* breathing pyrochlore CuGaCr4S8: r²SCAN (remark: without LO-TO splitting) highest zone-center phonon 388 cm⁻¹
* Mo2Sb3 (space group R-3c): GGA-PBEsol (remark: without LO-TO splitting) highest zone-center phonon 249 cm⁻¹
* Cu2Al3 (space group P-3m1), lattice parameters set to Ru2Al3 values: r²SCAN (remark: without LO-TO splitting) highest zone-center phonon 336 cm⁻¹
* CaAl2O4 (space group P2_1/c): r²SCAN (remark: without LO-TO splitting) highest zone-center phonon 893 cm⁻¹
* LaAuSb2 (space group P4/nmm), lattice parameters set to LaCoSb2 values: GGA-PBEsol (remark: without LO-TO splitting) highest zone-center phonon 179 cm⁻¹
* Ag5BiF8 (space group I-4m2): r²SCAN (remark: has imaginary modes; without LO-TO splitting) highest zone-center phonon 404 cm⁻¹
* SiO2 (space group C2), -2.4% biaxial strain in the (010) plane, other dimensions held: HISS (remark: without LO-TO splitting) highest zone-center phonon 1272 cm⁻¹; vs experimental value: unstrained SiO2 (P42/mnm): highest zone-centre phonon 966.2 cm⁻¹ (Raman)
* Ag3TaSe3S (space group R3m): r2SCAN+rVV10 (remark: without LO-TO splitting) highest zone-center phonon 381 cm⁻¹
* RbLiGa2S4 (space group I-4), +2% biaxial strain in the (100) plane: r²SCAN (remark: without LO-TO splitting) highest zone-center phonon 365 cm⁻¹
* delafossite AgAlO2 (space group R-3m): GGA-PBEsol (remark: without LO-TO splitting) highest zone-center phonon 695 cm⁻¹; vs experimental value: highest zone-centre phonon 711 cm⁻¹ (3-layer polytype, powder, Raman)
* Mg2YSi2 (space group P4/mmm), +1.6% biaxial strain in the (001) plane, other dimensions held: r²SCAN (remark: without LO-TO splitting) highest zone-center phonon 476 cm⁻¹
* In2Al2AsP3 (space group P3m1): r²SCAN (remark: without LO-TO splitting) highest zone-center phonon 439 cm⁻¹
* Mg3Zn2O5 (space group C2/m): GGA-PBEsol (remark: without LO-TO splitting) highest zone-center phonon 548 cm⁻¹
* SrTaO3 (space group P4/mbm): r²SCAN (remark: has imaginary modes; without LO-TO splitting) highest zone-center phonon 708 cm⁻¹
* Au2Bi2O2SSe (space group P4mm), lattice parameters set to Ag2Bi2O2SSe values: r2SCAN+D3(BJ) (remark: without LO-TO splitting) highest zone-center phonon 419 cm⁻¹
* NiSi2 (space group Fm-3m), under +2.25% shear between [110] and [001]: HISS (remark: without LO-TO splitting) highest zone-center phonon 356 cm⁻¹
* rhombohedral LaAlO3 (space group R-3c): GGA-PBEsol (remark: without LO-TO splitting) highest zone-center phonon 752 cm⁻¹
* Ga4P3As (space group P3m1): GFN1-xTB (tight binding) (remark: without LO-TO splitting) highest zone-center phonon 335 cm⁻¹
* Hg2PO3F (space group Ibam): r²SCAN (remark: without LO-TO splitting) highest zone-center phonon 1129 cm⁻¹
* Sr2ScMoO6 (space group P2_1/c): r2SCAN+U (remark: without LO-TO splitting) highest zone-center phonon 810 cm⁻¹
* SnGe2Br6 (space group C2/m): rVV10 (remark: without LO-TO splitting) highest zone-center phonon 171 cm⁻¹
* RbTe (space group Pbam), under uniaxial strain of +1.6% in the [100] direction: GGA-PBEsol (remark: without LO-TO splitting) highest zone-center phonon 158 cm⁻¹
* La2PdO4 (space group P4/ncc): r²SCAN (remark: without LO-TO splitting) highest zone-center phonon 542 cm⁻¹
* Bi2InCrO6 (space group P2_1/c): r2SCAN+U (remark: without LO-TO splitting) highest zone-center phonon 613 cm⁻¹
* Ga4P2AsSb (space group P3m1), +2% strain along the [1-100] axis, no transverse cell relaxation: SG4 (remark: without LO-TO splitting) highest zone-center phonon 356 cm⁻¹
* TaRu5 (space group Cmmm), lattice parameters set to TaNi5 values: r²SCAN (remark: without LO-TO splitting) highest zone-center phonon 346 cm⁻¹
* PdNi4Ag (space group F-43m): EAM (force field) (remark: without LO-TO splitting) highest zone-center phonon 397 cm⁻¹
* UO2Cl2 (space group R-3m): rVV10 (remark: without LO-TO splitting) highest zone-center phonon 908 cm⁻¹
* Zn2Cl3Br (space group Pmm2): DFT-LDA (remark: without LO-TO splitting) highest zone-center phonon 327 cm⁻¹
* K2SrSnTe4 (space group I-42m), under uniaxial strain of +1.5% in the [100] direction: r²SCAN (remark: without LO-TO splitting) highest zone-center phonon 179 cm⁻¹
* TiAu5 (space group Cmmm): CHGNet 0.3.0 (machine-learned potential) (remark: without LO-TO splitting) highest zone-center phonon 144 cm⁻¹
* C18H10Cl2N2O4 (space group P2_1/c): rVV10 (remark: doubtful: the cell isn't fully relaxed; without LO-TO splitting) highest zone-center phonon 3141 cm⁻¹